Compound, Space group, Case, lab value, Method, Remark, ε_s
hafnium zirconate, P-1, -, "Hf0.5Zr0.5O2 (ferroelectric orthorhombic, Pca21): static permittivity 40 (film, 10 nm, C-V measurement)", DFT (r2SCAN), -, 18.8
rhombohedral zinc silicon nitride, R3m, -, -, DFT-PBEsol, doubtful, 10.8
β-trisilicon tetranitride, P6_3/m, "+1% uniaxial strain along [0001], other dimensions held", "unstrained Si3N4 (P63/m): static permittivity 7.9 (ceramic, hot-pressed, at 10 GHz)", DFT-PBE, -, 8.2
monoclinic BeCuF4, P2_1/c, -, -, PBEsol+U, -, 5.1
HYO2, Pmn21, -, -, DFT-PBEsol, -, 13.2
CsHfO(AsO4), Pna21, -, -, DFT (r2SCAN), -, 10.7
tetragonal BiFr3Br6, P4_2/m, -, -, r²SCAN+rVV10, -, 8.2
tetradymite (Bi2Te2S), R-3m, -, -, r²SCAN+rVV10, -, 60.0
KTaP2O6(P2O7), P212121, -, -, DFT (r2SCAN), -, 7.4
hexagonal ZnCsAs, P6_3/mmc, -, -, r²SCAN+rVV10, -, 12.5
trigonal Al3PAs2, P3m1, +0.5% biaxial strain in the (0001) plane, -, DFT-PBEsol, -, 11.2
Sr7H12Br2, P-6, -, -, DFT (r2SCAN), -, 9.5
pyrochlore Zr2Lu2O7, Fd-3m, -, -, DFT-PBEsol, -, 72.7
Ga5As2PS3, Pmm2, -, -, DFT (r2SCAN), -, 10.8
Hg2TiTe4, I-4, -, -, r²SCAN+rVV10, -, 30.7
tetragonal strontium squarate, P4/m, -, -, r²SCAN+rVV10, -, 7.8
hexagonal MoWS4, P-6m2, +1.2% biaxial strain in the (0001) plane, -, PBE+D3(BJ), -, 12.4
triclinic Sm3BO3S3, P-1, -, -, r²SCAN+rVV10, -, 14.6
cubic MgCaK2F6, Fm-3m, -, -, DFT-PBEsol, -, 12.4
tetragonal AgLiBaGeSe4, I-4, "+3% uniaxial strain along [001], other dimensions held", -, DFT-PBEsol, doubtful, 11.5
tetragonal LiKSe, P4/nmm, -0.8% uniaxial strain along [100], -, DFT-PBEsol, -, 8.3
orthorhombic AlCN2F, Pmmm, -, -, hybrid DFT (HSE06), -, 8.8
monoclinic Mg4SeSTe2, Pm, -, -, DFT-PBEsol, -, 8.0
hexagonal SrAs, P-62m, -, -, r²SCAN+rVV10, -, 11.4
tetragonal TiHfSiGeO8, I-4m2, -, -, DFT-PBE, -, 25.9
rhombohedral thallic iodate, R-3, -, -, r²SCAN+rVV10, -, 14.8
monoclinic Al6ZnSiN8, Pm, -0.75% biaxial strain in the (010) plane, -, DFT-PBE, -, 9.1
ScBiPo3, C2/m, -, -, r²SCAN+rVV10, -, 33.3
Cs2I3Br, C2/m, -, -, r²SCAN+rVV10, -, 7.9
trigonal caesium tellurite, P321, -, -, r²SCAN+rVV10, -, 7.5
monoclinic Cd2MgC3N6, C2/m, -, -, DFT-PBEsol, -, 10.9
WAsSe, R-3m, -, -, DFT (r2SCAN), -, 15.8